- CsKLi2ZrS4 (P2): HSE06 calculated band gap Eg 4.05 eV
- In24OsAs7Te24 (Cm): r2SCAN+rVV10 calculated band gap Eg 0.00 eV
- Pt2AuAg3 (P-3m1), (0001) surface plane, 21.2 Å film: r2SCAN calculated band gap Eg 0.00 eV
- TiRhPdGa (F-43m): LDA (VWN) calculated band gap Eg 0.00 eV
- Ga3Al2P4Sb (Imm2), +4.5% biaxial strain in the (001) plane: GW (G0W0@r2SCAN) calculated band gap Eg 1.34 eV
- Zn3WO5 (P3): r2SCAN calculated band gap Eg 1.05 eV
- TiPdNi4 (F-43m): HSE06 calculated band gap Eg 0.00 eV
- Li6NBr3 (Fm-3m): HSE06 calculated band gap Eg 3.38 eV
- MgMo2O4 (Fd-3m): HSE06 calculated band gap Eg 2.71 eV
- RaCoOsO6 (P312): HSE06 calculated band gap Eg 1.83 eV
- Tl3InSe2 (C2/m): r2SCAN+rVV10 calculated band gap Eg 0.00 eV
- Rb2ReClF5 (I4mm): r2SCAN calculated band gap Eg 2.44 eV
- Sc4AlN3 (P63/mmc): HSE06 calculated band gap Eg 0.00 eV
- Au3In3Sn2 (Pmm2): HSE06 calculated band gap Eg 0.00 eV
- ZrNbSe3Te (Pm), +3% biaxial strain in the (001) plane: MS-PBEl calculated band gap Eg 0.00 eV
- Ti5NbC5 (C2/m): r2SCAN calculated band gap Eg 0.00 eV
- Sr2Fe2OS2Cl2 (I4/mmm), -1% uniaxial strain along [001]: HSE06 (remark: doubtful) calculated band gap Eg 1.77 eV
- Zr3S2Se4 (P-3m1): HSE06 calculated band gap Eg 1.01 eV
- CsKH2S2 (Pm), +1% biaxial strain in the (100) plane: evGW@r2SCAN calculated band gap Eg 6.37 eV
- Ni3V2O8 (Cmce): GW (G0W0@r2SCAN) calculated band gap Eg 3.27 eV; vs measured: band gap 2.35 eV (Kagome staircase, commensurate antiferromagnetic state, single crystal, 1.6 K, optical absorption)
- Ba3Sr3As2P4 (P-62m): HSE06 calculated band gap Eg 1.14 eV
- MgZrAu (P-62m): r2SCAN calculated band gap Eg 0.00 eV
- YB (R-3m): r2SCAN+rVV10 calculated band gap Eg 0.00 eV
- KVCl6 (F-43m), -1% uniaxial strain along [111]: RS-DDH calculated band gap Eg 2.73 eV